DFT results

1. Y2AsTe (space group #194): r2SCAN+rVV10 nearest-neighbour Y–As distance 2.85 Å, nearest-neighbour Y–Te distance 3.14 Å
2. W3PuK2O12 (space group #166): r2SCAN shifted to the HSE06 gap RI (long-wavelength limit) 2.10, ion-clamped dielectric constant 4.42, index of refraction at 589 nm 2.20, long-wavelength Δn 0.117, optical anisotropy Δn (589 nm) 0.163, Abbe value 11
3. Mg2NbZr3C2 (space group #156): DFT (PBEsol) N(E) within ~0.2 eV of E_F 0.885 states/eV per atom
4. IrRu5Nb4 (space group #2): r2SCAN meta-GGA absorptive part of the interband relative permittivity at 3 eV 32, absorptive part of the interband relative permittivity at 5 eV 14
5. Pu5UP6 (space group #12): r2SCAN meta-GGA energy above hull (E_hull) 0.0 meV/atom, cohesion energy 4.99 eV/atom, density 9.65 g/cm3, SOC-corrected formation energy -1.506 eV/atom
6. Cu3GdO3 (space group #13): r2SCAN+rVV10 formation enthalpy -1.64 eV/atom
7. Bi2Ba3TeO9 (space group #165), on the r2SCAN structure: G0W0 from HSE06 calculated bandgap 3.86 eV
8. Ti4CrCo8Si16O51 (space group #1): r2SCAN+U+rVV10 bulk elastic modulus 38 GPa
9. SnSr2Te2S2 (space group #11), valence-band holes: r2SCAN + spin-orbit coupling (remark: The undoped crystal's own electrons and holes change the coefficient by 10 μV/K or more up to 10¹⁸ per cm³ at 600 K and up to 10¹⁹ at 900 K, and the second set's often at heavier doping and lower temperature too. Those values, of which some even have their sign reversed, hang on the gap, and on giving electrons and holes the same relaxation time. r2SCAN usually makes a gap too narrow. HSE06 gives these bands a gap of 0.87 eV) thermoelectric power at 900 K and a carrier density of 1e+18 cm⁻³ -116 μV K⁻¹, thermoelectric power at 900 K and a carrier density of 1e+19 cm⁻³ 272 μV K⁻¹, thermoelectric power at 900 K and a carrier density of 1e+20 cm⁻³ 194 μV K⁻¹, thermoelectric power at 900 K and a carrier density of 1e+21 cm⁻³ 60 μV K⁻¹
10. Ge3Sn6C (space group #160), at 1.5 GPa: r2SCAN meta-GGA relative change in volume ΔV/V_0 -2.553 %
11. HfInAgS4 (space group #74), conduction-band electrons: HSE06 + spin-orbit coupling peak thermoelectric power factor per relaxation time at 300 K 4.2 ×10¹⁰ W/(m K² s), peak thermoelectric power factor per relaxation time at 600 K 14 ×10¹⁰ W/(m K² s), peak thermoelectric power factor per relaxation time at 900 K 25 ×10¹⁰ W/(m K² s)
12. 3R-MoSeS (space group R3m), electrons: r2SCAN + spin-orbit coupling (remark: The undoped crystal's own electrons and holes change the coefficient by 10 μV/K or more up to 10¹⁸ per cm³ at 900 K, and the second set's often at heavier doping and lower temperature too. Those values hang on the gap, and on giving electrons and holes the same relaxation time. r2SCAN usually makes a gap too narrow. HSE06 gives these bands a gap of 1.34 eV) thermoelectric power at 900 K and a carrier density of 1e+18 cm⁻³ -480 μV K⁻¹, thermoelectric power at 900 K and a carrier density of 1e+19 cm⁻³ -576 μV K⁻¹, thermoelectric power at 900 K and a carrier density of 1e+20 cm⁻³ -385 μV K⁻¹, thermoelectric power at 900 K and a carrier density of 1e+21 cm⁻³ -195 μV K⁻¹
13. Ni4AgNb (space group #216): HSE06 hybrid DFT calculated bandgap 0.00 eV
14. Bi4In4HgSe (space group #160): r2SCAN meta-GGA lowest q = 0 optical phonon frequency ν_opt (minus sign if imaginary) 15.18 1/cm
15. orthorhombic Pd3Te2 (010)/tetragonal ZnGeAs2 (110) stack: r2SCAN+rVV10 (remark: this method failed a lab check: work of separation) work of separation W_sep 1.32 J m⁻²
16. Ni4CoV3 (space group #139): r2SCAN meta-GGA calculated bandgap 0.00 eV
17. hexagonal lanthanum(III) chloride: r2SCAN+rVV10 energy above hull (E_hull) 0.0 meV/atom, cohesion energy 4.91 eV/atom, density 3.87 g/cm3 [lab value: cohesive energy 4.84 eV per atom (heats of formation), density 3.84 g/cm³ (given as specific gravity)]
18. BaLa2Ir (space group R-3m), -0.5% biaxial strain in the (0001) plane: HSE06 hybrid DFT (remark: doubtful) average band velocity magnitude at E_F 3.542 10⁵ m/s
19. TaO5As (space group #14): r2SCAN meta-GGA total magnetic moment per atom 0.00 μ_B/atom
20. zirconium dioxide (ZrO2) (space group #12): r2SCAN meta-GGA valence-band separation E_v1 − E_v2 0.01 eV
21. tetrafluoromethane phase II, at 0.5 GPa: DFT-LDA average volume per atom 10.7 A^3/atom [lab value: CF4 (C2/c) at ambient pressure: volume 13.28 Å³/atom (diffraction)]
22. La2Li2Sb2S (space group #139): r2SCAN+rVV10 energy above hull (E_hull) 77 meV/atom, cohesion energy 4.35 eV/atom, density 4.99 g/cm3, SOC-corrected formation energy -1.442 eV/atom
23. SnNb2Ti (space group #123): r2SCAN meta-GGA Fermi-level DOS projected onto Ti 3d orbitals (per eV per Ti atom) 1.04, Fermi-level DOS projected onto Nb 4d orbitals (per eV per Nb atom) 0.68, Fermi-level DOS projected onto Sn 5s orbitals (per eV per Sn atom) 0.003, Fermi-level DOS projected onto Sn 5p orbitals (per eV per Sn atom) 0.11
24. ordered Cd0.5Zn0.5Ag (space group #12): r2SCAN meta-GGA calculated bandgap 0.00 eV